First-principles data

S3SrTe [P2_12_12_1], temperature: 300 by r2SCAN → lattice contribution to the thermal conductivity at room temperature, maximized over direction (Boltzmann equation, r2SCAN functional) 0.53 W/mK, worst-direction phonon thermal conductivity kph at room temperature (Boltzmann transport, r2SCAN) 0.46 W/mK, ratio of κL in the most conductive direction to that in the least conductive at room temperature (Boltzmann transport, r²SCAN) 1.16, average LTC at room temperature excluding isotope scattering, from r2SCAN Boltzmann transport calculations 0.51 W/mK, r2SCAN average phonon linewidth-to-frequency ratio at room temperature 5.4 %, relative coherence contribution to the lattice thermal conductivity at room temperature (r2SCAN) 33 %
Si3Ti4W [P-31m], ISPIN = 1 by PBE → ρ 6.22 g cm⁻³, cohesive energy (E_coh) 6.11 eV per atom, electronic DOS g(EF) 0.54 per eV per atom
strontium hydride fluoride (SrHF) [P-62m] by optB86b-vdW → total magnetic moment per atom 0.00 μB per atom
tricalcium tungstate (Ca3WO6) [R3] by r2SCAN → ΔEf -3.04 eV per atom; vs experiment: Ca3WO6 (P21/c): formation enthalpy = -2933 kJ/mol (298 K)
Al2Li3 [R-3m] by PBE → V/N 16.2 Å³ per atom
GaIn2Se4 [P3m1], 2D slab, 1 ML by optB88-vdW → calculated VBM–CBM gap 0.00 eV
Cs3S3Sb [P2_13] by the Bethe-Salpeter equation (on r2SCAN's bands) → Bethe-Salpeter binding energy Eb of the first singlet exciton 1.280 eV, splitting between the lowest singlet and the lowest bright exciton 47 meV, energy of the first non-dark singlet exciton relative to the lowest singlet 47 meV, first bright exciton's total oscillator strength 0.33 per nm³, first bright exciton's oscillator strength in its most strongly absorbed polarisation 0.3 per nm³, exciton singlet–triplet splitting 320.6 meV
TaPt2Al [P4/mmm] by LDA → V/N 14.7 Å³ per atom
AgCsO [Cmcm], element: Cs by r2SCAN, harmonic → min ω_opt(Γ) (r2SCAN, < 0 if imaginary) 4 cm^-1, highest optical phonon frequency at the Gamma point calculated with r2SCAN without LO/TO splitting 515 cm^-1, r2SCAN frequency of the softest cell-doubling mode (imaginary shown as negative) 7 cm^-1, largest imaginary phonon frequency (r2SCAN, given as negative, 0 if none) 0 cm^-1, ω_max (r2SCAN) 544 cm^-1, ⟨ωph⟩ (r2SCAN) 171 cm^-1
Th3GeC2 [P63/mmc], wavelength: 633, thickness: 10 by PBEsol, for the best-conducting or the mean polarisation (remark: above a zero of ε1 at 1.18 eV that is too damped to count) → lowest plasmon energy for the electric field along the most conductive direction or averaged over directions 14.59 eV
Al2Te5 [C2/m] by r2SCAN+rVV10 → V/N 32.5 Å³ per atom
ZnBe2S3 [Cmc21] by AMSET (r2SCAN's bands fitted to HSE06's, with spin-orbit coupling) → AMSET-calculated hole mobility μh at room temperature 36 cm²/Vs, AMSET thermopower at room temperature for 10¹⁹ cm⁻³ hole doping 313 uV/K, AMSET electrical conductivity at room temperature for a hole concentration of 10¹⁹ cm⁻³ 42 S/cm, μh (AMSET, 300 K, second-best axis) 43 cm²/Vs, AMSET-calculated mobility at room temperature for a hole concentration of 10¹⁹ cm⁻³ 26 cm²/Vs, polar optical phonon scattering rate of holes in the pure crystal at room temperature 44.0 per ps
Ba3As2S8 [P-3m1] by r2SCAN+rVV10 → calculated VBM–CBM gap 1.45 eV
C2SiTa [P-4m2] by PBEsol → direction-averaged ρλ 10.62 10⁻¹⁶ Ω m², resistivity–mean free path product in the basal plane 9.339 10⁻¹⁶ Ω m², ρλ figure of merit for c-axis transport 14.66 10⁻¹⁶ Ω m², VRH Poisson's ratio 0.371, longitudinal acoustic velocity (polycrystalline average) 5.977 km/s, transverse acoustic velocity vT in polycrystalline form 2.709 km/s
Sr2MgBr6 [R-3] by HSE06+D3 → total magnetic moment per atom 0.00 μB per atom
rhombohedral aluminum carbide [R-3m], +1% biaxial strain parallel to (0001) by PBE → calculated direct gap Eg,dir 1.983 eV
MgN6TiW3 [P-31m] by r2SCAN → total magnetic moment per atom 0.00 μB per atom
cubic calcium metasilicate perovskite [Pm-3m] by r2SCAN → r2SCAN high-frequency relative permittivity 3.55
Al2InN3 [I-4m2], -3% biaxial strain parallel to (001) by PBEsol → frequency of the lowest Γ-point optical mode (negative values denote imaginary frequencies) 146.2 cm^-1, κl,avg (300 K) 102.1 W/mK, basal-plane (⊥ c) lattice thermal conductivity at room temperature 127.7 W/mK, isotropic average of the lattice thermal conductivity tensor at room temperature in the absence of isotopic disorder 102.8 W/mK
CaP2Si [P2_12_12_1] by r2SCAN, quasi-harmonic to first order → thermal expansion coefficient along the c axis at room temperature calculated with r2SCAN 7.6 ppm/K
cubic Laves phase Au2Pb by PBEsol → V/N 21.0 Å³ per atom; vs experiment: volume = 20.75 Å³/atom (diffraction)
ordered Sn0.5Si0.5 [F-43m] by PBEsol → transverse acoustic velocity vT in polycrystalline form 2.910 km/s, elastic Debye temperature θD 320.4 K
CTaW3 [P4/nmm], ISPIN = 1 by r2SCAN → V/N 14.1 Å³ per atom
PdPS [Pbcn] by r2SCAN+rVV10 → total magnetic moment per atom 0.00 μB per atom